First-principles data

crystal  symmetry  case  theory  DMFT bandgap Eg in the PM phase [eV]  mass renormalisation factor within DMFT  linear specific-heat coefficient γ (DMFT, per f.u.) [mJ/(mol K²)]  largest long-time local moment (z component, paramagnetic DMFT) [μ_B]  largest DMFT instantaneous local moment m_inst along the spin quantisation axis [μ_B]  experiment
B20 manganese silicide  -  double counting: fixed, kelvin: 300  PBEsol+DMFT at 300 K with a fixed double counting, paramagnetic  0.0  2.3  14.9  0.6  2.03  band gap 0 eV (a metal, no gap), Sommerfeld coefficient 36 mJ/(mol K²) (from C/T extrapolated to 0 K)
CaVO₃  Imma, No. 74  double counting: following, kelvin: 600  PBEsol+DMFT at 600 K, paramagnetic  0.0  1.7  9.0  0.4  1.57  CaVO3 (Pnma): Sommerfeld coefficient 9.25 mJ/(mol K²) (below 20 K, by heat-pulse calorimetry, on a polycrystal)
YCo₃B₂  P6/mmm, No. 191  double counting: fixed, kelvin: 600  PBEsol+DMFT at 600 K with a fixed double counting, paramagnetic  0.0  1.3  9.4  0.2  1.42  YCo3B2 (P6/mmm): band gap 0 eV (a metal, no gap), Sommerfeld coefficient 13.92 mJ/(mol K²) (specific heat)
ScCo2  P63/mmc  double counting: fixed, kelvin: 600  PBEsol+DMFT at 600 K with a fixed double counting, paramagnetic  0.0  1.6  11.3  0.4  1.50  ScCo2 (MgCu2 type, Fd-3m): band gap 0 eV (a metal, no gap), Sommerfeld coefficient 24.39 mJ/(mol K²)
orthorhombic cobalt diselenide  -  double counting: fixed, kelvin: 600  PBEsol+DMFT at 600 K with a fixed double counting, paramagnetic  0.0  2.3  15.4  0.7  1.50  CoSe2 (Pa-3): band gap 0 eV (a metal, no gap), Sommerfeld coefficient 18 mJ/(mol K²) (from the heat capacity, on a single crystal)
lithium iron arsenide (LiFeAs)  P4/nmm, No. 129  double counting: fixed, kelvin: 600  PBEsol+DMFT at 600 K with a fixed double counting, paramagnetic  0.0  2.9  13.4  1.3  2.15  LiFeAs (P4/nmm): Sommerfeld coefficient 9.99 mJ/(mol K²) (above the critical temperature, by relaxation calorimetry, on a single crystal)